PBE predicts that V2Ga in I4/mcm has a bulk modulus of 153 GPa.

EAM (force field) predicts that TiMo3 in P2/m, #10 has a bulk modulus of 205 GPa.

r2SCAN gives LiV3Os4 in Im-3m a bulk modulus of 284 GPa.

r2SCAN predicts that ZnSi4C3N2 in Cmc2_1, #36 has a bulk modulus of 220 GPa.

PBEsol gives AlB2-type TaB2 in P6/mmm, #191 a bulk modulus of 320 GPa. Experiment gives it a bulk modulus of 336.3 GPa (AlB2-type hexagonal, powder, equation of state from high-pressure X-ray diffraction).

PBE gives GdAu4Si2 in Cmmm, #65 a bulk modulus of 111 GPa.

r2SCAN gives KNb2CTe2 in P-3m1, #164 a bulk modulus of 81 GPa.

PBEsol predicts that BeTe in F-43m has a bulk modulus of 60 GPa. Experimentally, it has a bulk modulus of 66.8 GPa.

r2SCAN+rVV10 gives Lu2CdTe4 in Fd-3m, #227 a bulk modulus of 49 GPa.

r2SCAN predicts that YMn2GeSi in I4mm has a bulk modulus of 91 GPa.

SevenNet-l3i5 (machine-learned potential) gives CaGa2Al2 in C2/m, #12 a bulk modulus of 55 GPa.

PBEsol predicts that gray tin (Sn) has a bulk modulus of 42 GPa. When Sn (Fd-3m) is measured, the bulk modulus is 42.6 GPa (α (diamond cubic)).

r2SCAN gives LaAuSn in P-6m2, #187 a bulk modulus of 74 GPa.

GFN1-xTB (tight binding) gives Ge2Si in I4/mmm, #139 (remark: doubtful: it relaxed to a cell whose proportions differ from the given one's by over 8%) a bulk modulus of 42 GPa.

PBEsol gives B3 AlSb (+2.25% uniaxial strain along [111]) a bulk modulus of 51 GPa. Experimentally, unstrained AlSb (F-43m) has a bulk modulus of 58.17 GPa.

PET-OMAD-S (machine-learned potential) predicts that stolzite (PbWO4) has a bulk modulus of 70 GPa. In experiments on it, the bulk modulus is 64 GPa (scheelite, 298 K, isothermal, K' fixed at 4, high-pressure X-ray diffraction).

r2SCAN predicts that KAu2 in Fd-3m, #227 (no spin) has a bulk modulus of 66 GPa.

PET-MAD-S 1.6 (machine-learned potential) predicts that spinel MgAl2Se4 has a bulk modulus of 70 GPa.

PET-OMAD-S (machine-learned potential) predicts that Al in Fm-3m, #225 (at 5 GPa) has a bulk modulus of 105 GPa. Measurements on Al (Fm-3m) at ambient pressure find a bulk modulus of 76 GPa (polycrystal, average value).

r2SCAN predicts that LaYNi4 in F-43m has a bulk modulus of 118 GPa.

r2SCAN+rVV10 predicts that RuPo2 in P-31m, #162 has a bulk modulus of 97 GPa.

PBEsol predicts that NaCl-type LaS has a bulk modulus of 90 GPa. When it is measured, the bulk modulus is 89 GPa.

r2SCAN+rVV10 predicts that Ca2BeOsN4 in I-4 (no spin) has a bulk modulus of 131 GPa.

r2SCAN+rVV10 predicts that Cs2PdF4 in P4/mmm, #123 has a bulk modulus of 22 GPa.

PBEsol predicts that wurtzite Si0.5Ge0.5 in P6_3mc, #186 (-2.4% biaxial strain in the (0001) plane) has a bulk modulus of 96 GPa.

PET-OMAD-S (machine-learned potential) predicts that rutile-type SiO2 has a bulk modulus of 281 GPa. Experimentally, it has a bulk modulus of 306 GPa (rutile type, single crystal, Brillouin scattering).

LDA predicts that Sn2GeSi in P-4m2 has a bulk modulus of 61 GPa.

PBEsol predicts that AlB2-type ZrB2 has a bulk modulus of 251 GPa. Experiment gives ZrB2 (P6/mmm) a bulk modulus of 218 GPa.

PBEsol predicts that rock-salt AgBr in Fm-3m, #225 has a bulk modulus of 53 GPa. In the lab, AgBr (Fm-3m) shows a bulk modulus of 40.6 GPa (rock salt, single crystal, from stiffness constants).

r2SCAN gives Al2In2AsSb3 in Amm2 a bulk modulus of 53 GPa.

PET-OMAD-S (machine-learned potential) gives zinc-blende ZnSe in F-43m a bulk modulus of 62 GPa. Experimentally, ZnSe (F-43m) has a bulk modulus of 62.5 GPa.

PBEsol gives D022 TiAl3 in I4/mmm, #139 (at 6 GPa) a bulk modulus of 135 GPa. In the lab, TiAl3 (I4/mmm) at ambient pressure shows a bulk modulus of 97 GPa (ultrasonic pulse echo).